Curie-Weiss temperature: theory against experiment

### double perovskite Y2CoMnO6
| source | value | notes |
|---|---|---|
| expt. | 83 K | from the magnetic susceptibility, on a polycrystal |
| r²SCAN+U | 187 K | calculated |

### alpha-Cu2P2O7 (C2/c)
| source | value | notes |
|---|---|---|
| expt. | -61 K | from the magnetic susceptibility, on a powder |
| r2SCAN | -79 K | calculated |

### rhombohedral LaNiO3
| source | value | notes |
|---|---|---|
| expt. | -1780 K | perovskite, metallic, weakly temperature-dependent susceptibility |
| r2SCAN | 696 K | calculated |

### NiGa2S4 (P-3m1)
| source | value | notes |
|---|---|---|
| expt. | -80 K | from the magnetic susceptibility |
| r²SCAN+rVV10 | -36 K | calculated |

### Ba2NiTeO6 (R-3m)
| source | value | notes |
|---|---|---|
| expt. | -128 K | along c, from the magnetic susceptibility, on a single crystal |
| r²SCAN+U | -75 K | calculated |

### TbFeO3 (Pnma)
| source | value | notes |
|---|---|---|
| expt. | -138.6 K | Curie-Weiss fit, magnetic susceptibility |
| r²SCAN linear response | -780 K | calculated |

### bavsiite (BaVSi2O7)
| source | value | notes |
|---|---|---|
| expt. | -9.2 K | tetragonal, high-temperature fit with temperature-independent term, measured at 0.1 T, magnetic susceptibility |
| r²SCAN+U | -5.9 K | calculated |

### CsNiI3 (P63/mmc)
| source | value | notes |
|---|---|---|
| expt. | -250 K | Curie-Weiss fit above 190 K, magnetic susceptibility |
| r²SCAN+U+rVV10 | -63 K | calculated |

### NaCrGe2O6 (C2/c)
| source | value | notes |
|---|---|---|
| expt. | 11.8 K | from the magnetic susceptibility, on a polycrystal |
| r²SCAN+U | 23 K | calculated |

### inverse weberite MnFeF5·2H2O
| source | value | notes |
|---|---|---|
| expt. | -267 K | powder, magnetic susceptibility |
| r²SCAN+U | -365 K | calculated |

### rutile-type FeF2
| source | value | notes |
|---|---|---|
| expt. | -117 K | rutile, Curie-Weiss fit above about 100 K |
| expt. | -120 K | - |
| r²SCAN+U fit to orders | -73 K | calculated |
| r²SCAN+U | -73 K | calculated |

### CrOCl (Pmmn)
| source | value | notes |
|---|---|---|
| expt. | 19.2 K | from the magnetic susceptibility, on a single crystal |
| r²SCAN+U+rVV10 fit to orders | 127 K | calculated |
| r²SCAN+U+rVV10 | 127 K | calculated |

### NiBr2 (R-3m)
| source | value | notes |
|---|---|---|
| expt. | 48 K | in the basal plane, from the magnetic susceptibility, on a single crystal |
| expt. | 51 K | along c, from the magnetic susceptibility, on a single crystal |
| r²SCAN+U+rVV10 | 44 K | calculated |

### Rb2CrCl4 (Cmce)
| source | value | notes |
|---|---|---|
| expt. | 92 K | orthorhombically distorted K2NiF4 type |
| r²SCAN+rVV10 fit to orders | 491 K | calculated |

### RbAg2FeV2O8 (P-3)
| source | value | notes |
|---|---|---|
| expt. | -20 K | roughly, from the magnetic susceptibility, on a powder |
| r²SCAN+U | -8.1 K | calculated |